Mg4P6ON12 [I-43m, #217] | r2SCAN meta-GGA | elastic constant C11 249 GPa | elastic constant C12 108 GPa | elastic constant C44 101 GPa
RhPd2Se4 [P-1, #2] | r2SCAN meta-GGA | avg. Bader charge (Pd) 0.23 e | avg. Bader charge (Rh) 0.30 e | avg. Bader charge (Se) -0.19 e
AlTe [C2/m, #12], at 600 K | r²SCAN+rVV10 | ω at 50% κ_ph accumulation 40 cm^-1 | ω at 90% κ_ph accumulation 84 cm^-1
In4PAsSb2 [P-4m2], Ge substituting for Sb, 1 in 8 | DFT (PBEsol) | substitution energy 0.61 eV
Mn3MgF8 [Pm-3m, #221] | r²SCAN+U | η of the EFG at F 0.48
Pt6MnY [P4/mmm, #123] | r2SCAN meta-GGA | real part of the dielectric function at 633 nm 5.5 | imaginary part of the dielectric function at 633 nm 25
Hf0.5Nb0.5O1.37N0.59 on a GaN substrate | r²SCAN with hybrid band edges (remark: a learned potential made the glass) | valence band offset (VBO, barrier for holes from GaN into Hf0.5Nb0.5O1.37N0.59) 0.13 eV
AgMg2InSe4 [I-42m], holes | r²SCAN + spin-orbit coupling | Seebeck coefficient (1e+18 cm⁻³ doping, 300 K) 587 μV/K | Seebeck coefficient (1e+19 cm⁻³ doping, 300 K) 391 μV/K | Seebeck coefficient (1e+20 cm⁻³ doping, 300 K) 211 μV/K | Seebeck coefficient (1e+21 cm⁻³ doping, 300 K) 91 μV/K
Hf2PdAu6 [C2/m] | r2SCAN meta-GGA | E_form -0.44 eV/atom
B2 InLa | r2SCAN meta-GGA | T_c (μ* = 0.10) 0.00 K | T_c (μ* = 0.16) 0.00 K
Bi2GdO4At [P4/mmm, #123] | r2SCAN meta-GGA | At-site V_zz 31.0 ×10²¹ V/m² | η of the EFG at At 0.00
ZnBaAsH [P4/nmm, #129] | HSE06 hybrid DFT | min. optical phonon freq. at Γ (imag. as negative) 70.34 cm^-1
(Bi0.2335Sb0.7665)2Te3 [R-3m, #166], randomly mixed alloy | HSE06 hybrid DFT | computed bandgap energy 0.50 eV
BeZnTe2 [I-42d, #122] | r2SCAN meta-GGA | bulk modulus 54 GPa
θ-MnN, +0.8% biaxial strain in the (001) plane | r2SCAN meta-GGA | DOS within ~0.4 eV of E_F 0.298 states/eV per atom | highest Gamma-point phonon wavenumber of the calculated cell 563.9 cm^-1 | largest local magnetic moment (spin contribution) 3.468 μB | strain energy 1.487 meV atom⁻¹ | half-trace of the in-plane stress tensor (compression negative) 3.183 GPa; vs measured: unstrained MnN (theta-MnN, tetragonally distorted NaCl type, I4/mmm): ordered moment = 3.3 μB (for Mn, 300 K, neutron powder diffraction)
PtScY [P-62m, #189] | r2SCAN meta-GGA | Fermi-level density of states g(E_F) in the presence of SOC 0.97 per eV per atom | binding energy per atom relative to free atoms (SOC included) 5.44 eV/atom